{"compound": "CsPaWO6", "space_group": "Imma", "method": "r²SCAN", "r2SCAN gap without the coupling [eV]": 2.40}
{"compound": "K3WCl2F6", "space_group": "P-3m1", "method": "r2SCAN+U", "electrons per atom (filled shells, F 2p)": 5.5, "band centre from the valence band top (filled shells, F 2p) [eV]": -5.03}
{"compound": "NaNp5S8", "space_group": "I-4", "method": "r²SCAN", "mean Bader basin volume (Na) [Å³]": 9.0, "mean Bader basin volume (Np) [Å³]": 20.1, "mean Bader basin volume (S) [Å³]": 25.0}
{"compound": "MoPt", "space_group": "Pmma", "method": "PBEsol+DMFT", "largest lasting moment of a d shell in the paramagnet [μB]": 0.083, "largest instantaneous moment of a d shell [μB]": 1.759, "mass enhancement of the quasiparticles": 1.085}
{"compound": "In2Au3As5", "space_group": "R3m", "method": "AM05", "density of states within about 0.2 eV of the Fermi level [states/eV per atom]": 0.559}
{"compound": "Bi2OSe2", "space_group": "P4/nmm", "method": "r2SCAN+rVV10", "barrier to sliding [meV/Å²]": 14.64, "barrier to sliding, at the harder gap if there are two [meV/Å²]": 14.64}
{"compound": "Ti2Zn3Sn", "space_group": "Amm2", "method": "r²SCAN", "net moment [μB per atom]": 0.00}
{"compound": "SrNiTeO6", "space_group": "P312", "method": "r2SCAN+U", "mean electron mass [electron masses]": 3.00}
{"compound": "sulvanite-type Cu3VTe4", "space_group": "P-43m", "system": "F dopant on a Te site", "method": "r2SCAN+rVV10 with HSE06 band edges", "transition level above valence band (+1/0) [eV]": 0.36, "transition level below conduction band (+1/0) [eV]": 0.74, "transition level above valence band (0/-1) [eV]": 0.74, "transition level below conduction band (0/-1) [eV]": 0.36}
{"compound": "Bi4InSe7", "space_group": "P-3m1", "method": "PBEsol with spin–orbit coupling", "superconducting temperature at other mu star (0.10) [K]": 20, "superconducting temperature at other mu star (0.16) [K]": 17}
{"compound": "Cu2HgSiTeS3", "space_group": "Cm", "system": "Si vacancy", "method": "r2SCAN with HSE06 band edges", "unpaired electrons (charge +2)": 0.00, "unpaired electrons (charge 0)": 0.00, "unpaired electrons (charge -1)": 1, "unpaired electrons (charge -3)": 1}
{"compound": "Zr2O", "space_group": "Amm2", "system": "no spin", "method": "r²SCAN", "density [g/cm³]": 6.64, "cohesive energy [eV/atom]": 6.70, "states at Fermi level [per eV per atom]": 0.383}
{"compound": "CsTmS2", "space_group": "R-3m", "system": "Cs on Tm's site", "method": "HSE", "remark": "further charges may be stable; 4f levels left out", "transition level above valence band (-1/-2) [eV]": 0.80, "transition level below conduction band (-1/-2) [eV]": 2.20}
{"compound": "CdZnS2", "space_group": "Pmc21", "system": "Cd on Zn's site, in the growth that favours it most", "method": "r2SCAN with HSE06 band edges", "formation energy with Fermi level at valence band top (charge 0) [eV]": 0.06}
{"compound": "SrMgF4", "space_group": "Cmc2_1", "method": "r2SCAN with HSE06 band edges", "remark": "only lower bounds", "n type limit below conduction band [eV]": 0.59}
{"compound": "AuAsO4", "space_group": "I-4", "method": "r²SCAN", "energy above hull [meV/atom]": 51, "cohesive energy [eV/atom]": 3.70, "density [g/cm³]": 6.85, "formation energy with spin-orbit coupling [eV/atom]": -0.775}
{"compound": "Sr3CaMn2O5S2", "space_group": "I-4m2", "method": "r²SCAN", "bulk modulus [GPa]": 94}
{"compound": "K3BS3", "space_group": "P2_1/c", "system": "neutral B vacancy, boron-rich environment", "method": "r2SCAN+rVV10", "unrelaxed formation energy [eV]": 4.84, "change of net moment [μB]": 1}
{"compound": "HfZr2Pt2", "space_group": "P4/mbm", "method": "r²SCAN", "nearest neighbours (Zr–Pt) [Å]": 2.74, "nearest neighbours (Hf–Pt) [Å]": 2.96}
{"compound": "Al(111) grown on Ba3SiO5(112)", "method": "r2SCAN+rVV10", "remark": "this method failed a lab check: work of separation", "work of separation [J/m²]": 0.596}
{"compound": "Ge(TeO3)2", "space_group": "P21/c", "system": "F on O's site, site 4e at 0.27 0.71 0.59", "method": "r2SCAN with HSE06 band edges", "emission width at 300 K (hole capture at charge 0) [eV]": 0.70}
{"compound": "SrCoO3", "space_group": "Pna2_1", "method": "HSE", "theoretical least direct gap [eV]": 2.95}
{"compound": "ZnGeO3", "space_group": "Amm2", "system": "[010] axis strained uniaxially by +1%", "method": "PBEsol on HSE06 bands with spin–orbit coupling", "electron mobility at 300 K (mean over directions) [cm²/(V s)]": 134.0, "electron mobility at 300 K (along the stress) [cm²/(V s)]": 123.9, "electron mobility at 300 K (across the stress, on average) [cm²/(V s)]": 139.1}
{"compound": "ordered Sc0.375In0.375Ga0.25N", "space_group": "P2/m", "method": "r2SCAN+D3(BJ)+SOC", "remark": "doubtful", "hole mass (harmonic mean over directions) [m_e]": 0.492}
{"compound": "Pb2MnI6", "space_group": "P-31m", "method": "r2SCAN+U+rVV10", "net moment [μB per atom]": 0.00}
{"compound": "BaAu2As2", "space_group": "P2_1/m", "method": "GGA-PBEsol", "lowest optical phonon at the zone centre (negative if imaginary) [cm⁻¹]": 43.34}
{"compound": "In2Sn3Bi2", "space_group": "Pnnm", "method": "r2SCAN+rVV10", "reflectance (450 nm) [%]": 82, "reflectance (550 nm) [%]": 83, "reflectance (633 nm) [%]": 83, "reflectance (650 nm) [%]": 84}
{"compound": "PbPaF7", "space_group": "P2_1/m", "method": "r²SCAN", "electrons per atom (filled shells, Pb 6s)": 1.9, "band centre from the valence band top (filled shells, Pb 6s) [eV]": -3.81, "electrons per atom (filled shells, Pb 6p)": 0.6, "band centre from the valence band top (filled shells, Pb 6p) [eV]": -3.24, "electrons per atom (filled shells, Pa 6d)": 1.3, "band centre from the valence band top (filled shells, Pa 6d) [eV]": -3.45}
{"compound": "KBaPO4", "space_group": "Pnma", "method": "HSE", "theoretical band gap [eV]": 6.91}
{"compound": "orthorhombic SrSnO3", "space_group": "Pnma", "system": "Ag dopant on a Sr site, 1 of 8 replaced", "method": "GGA-PBEsol", "theoretical widest gap near the Fermi level [eV]": 1.577, "theoretical gap between filled and empty levels [eV]": 0.212, "experimental value": "undoped SrSnO3 (Pnma): band gap = 3.9 eV (powder, 295 K, UV-Vis-NIR reflectance)"}
{"compound": "BiNbO4", "space_group": "P-1", "system": "Pb dopant on a Bi site, Wyck. 2i, x/a = 0.27, y/b = 0.12, z/c = 0.63", "method": "DD-RSH-CAM", "transition level above valence band (+1/-1) [eV]": 1.26, "transition level below conduction band (+1/-1) [eV]": 3.19}
{"compound": "Mg3Cr2O8", "space_group": "C222_1", "method": "HSE", "theoretical band gap [eV]": 2.13}